{"formula": "wurtzite ZnO", "sg": "P63mc", "xc": "HSE06@PBE", "calculated band gap [eV]": 2.58, "measured": "band gap = 3.4 eV (wurtzite, 300 K)"}
{"formula": "wurtzite AlN", "sg": "P6₃mc", "case": "-0.5% biaxial strain in the (0001) plane", "xc": "MEAM (force field)", "E(ε) − E(0) [meV atom⁻¹]": 0.584, "mean in-plane normal stress in the tension-positive convention [GPa]": -1.817}
{"formula": "ordered LiTa₀.₅Nb₀.₅O₃", "sg": "R-3", "xc": "GGA-PBEsol", "direction-averaged optical dielectric constant": 5.906, "directionally averaged long-wavelength refractive index": 2.430, "double refraction (ne − no)": 0.111}
{"formula": "Os2 Pr1 Si2", "sg": "I4/mmm", "xc": "r²SCAN", "cell volume per atom [Å^3/atom]": 17.6, "measured": "volume = 17.20 Å³/atom (diffraction)"}